InAl2P3 in I-4m2 by GGA-PBEsol -> lowest optical-branch frequency at the BZ center (negative for an imaginary mode) 84.28 1/cm, average linear CTE at 300 K 3.411 ppm/K, Grüneisen parameter at 300 K 0.506, constant-pressure heat capacity (Cp) at 300 K 128.34 J/(mol K), third-law entropy at 298.15 K 149.46 J/(mol K)
WB4 in P6_3/mmc by r²SCAN -> lowest optical-branch frequency at the BZ center (negative for an imaginary mode) 94.93 1/cm, average linear CTE at 300 K 4.027 ppm/K, Grüneisen parameter at 300 K 1.253, constant-pressure heat capacity (Cp) at 300 K 71.65 J/(mol K), third-law entropy at 298.15 K 54.00 J/(mol K)
HfPdSi in P-62m by r²SCAN -> lowest optical-branch frequency at the BZ center (negative for an imaginary mode) 90.60 1/cm, average linear CTE at 300 K 9.073 ppm/K, Grüneisen parameter at 300 K 2.047, constant-pressure heat capacity (Cp) at 300 K 70.47 J/(mol K), third-law entropy at 298.15 K 95.79 J/(mol K)
V3Te in Pm-3n by GGA-PBEsol -> lowest optical-branch frequency at the BZ center (negative for an imaginary mode) 122.3 1/cm, average linear CTE at 300 K 8.225 ppm/K, Grüneisen parameter at 300 K 1.798, constant-pressure heat capacity (Cp) at 300 K 93.32 J/(mol K), third-law entropy at 298.15 K 104.80 J/(mol K)
CaMg2Sb2 in P-3m1 by GGA-PBEsol -> lowest optical-branch frequency at the BZ center (negative for an imaginary mode) 77.60 1/cm, average linear CTE at 300 K 14.29 ppm/K, linear thermal expansion coefficient perpendicular to the c axis at 300 K 12.27 ppm/K, c-axis coefficient of thermal expansion (CTE) at 300 K 18.33 ppm/K, Grüneisen parameter at 300 K 1.290, constant-pressure heat capacity (Cp) at 300 K 120.20 J/(mol K)
VWN2 in Pmm2 by r²SCAN -> lowest optical-branch frequency at the BZ center (negative for an imaginary mode) 212.2 1/cm, average linear CTE at 300 K 5.130 ppm/K, Grüneisen parameter at 300 K 1.749, constant-pressure heat capacity (Cp) at 300 K 74.60 J/(mol K), third-law entropy at 298.15 K 62.20 J/(mol K)
ZrAuIn in F-43m by PET-OMAD-S (machine-learned potential) -> lowest optical-branch frequency at the BZ center (negative for an imaginary mode) 156.3 1/cm, average linear CTE at 300 K 10.19 ppm/K, Grüneisen parameter at 300 K 1.946, constant-pressure heat capacity (Cp) at 300 K 73.32 J/(mol K), third-law entropy at 298.15 K 114.42 J/(mol K)
beta-WB by r²SCAN -> lowest optical-branch frequency at the BZ center (negative for an imaginary mode) 158.6 1/cm, average linear CTE at 300 K 5.534 ppm/K, Grüneisen parameter at 300 K 1.961, constant-pressure heat capacity (Cp) at 300 K 38.42 J/(mol K), third-law entropy at 298.15 K 41.40 J/(mol K); vs experiment: WB (I41/amd): linear thermal expansion coefficient = 6.9 10⁻⁶/K (ceramic), heat capacity = 33.52 J/(mol K) (298.16 K); WB (tetragonal, I41/amd): standard entropy = 33.1 J/(mol K) (298 K)
Ru2GaAl in Fm-3m by PET-OMAD-S (machine-learned potential) -> lowest optical-branch frequency at the BZ center (negative for an imaginary mode) 159.4 1/cm, average linear CTE at 300 K 9.513 ppm/K, Grüneisen parameter at 300 K 2.058, constant-pressure heat capacity (Cp) at 300 K 93.16 J/(mol K), third-law entropy at 298.15 K 116.48 J/(mol K)
Ga2Te3 in Cc by r²SCAN -> lowest optical-branch frequency at the BZ center (negative for an imaginary mode) 40.12 1/cm, average linear CTE at 300 K 10.33 ppm/K, Grüneisen parameter at 300 K 0.644, constant-pressure heat capacity (Cp) at 300 K 120.85 J/(mol K), third-law entropy at 298.15 K 212.50 J/(mol K); vs experiment: Ga2Te3 (F-43m): linear thermal expansion coefficient = 8.3 10⁻⁶/K (300 K), standard entropy = 222.7 J/(mol K) (298 K); Ga2Te3 (cubic zinc blende with disordered cation vacancies, F-43m): heat capacity = 125.1 J/(mol K) (powder, 298 K, Tian-Calvet and relaxation calorimetry)
Heusler ScCu2In by PET-OMAD-S (machine-learned potential) -> lowest optical-branch frequency at the BZ center (negative for an imaginary mode) 118.6 1/cm, average linear CTE at 300 K 16.66 ppm/K, Grüneisen parameter at 300 K 2.015, constant-pressure heat capacity (Cp) at 300 K 98.12 J/(mol K), third-law entropy at 298.15 K 146.64 J/(mol K)
MgPtIn in F-43m by r²SCAN -> lowest optical-branch frequency at the BZ center (negative for an imaginary mode) 141.7 1/cm, average linear CTE at 300 K 11.01 ppm/K, Grüneisen parameter at 300 K 1.632, constant-pressure heat capacity (Cp) at 300 K 73.44 J/(mol K), third-law entropy at 298.15 K 113.70 J/(mol K)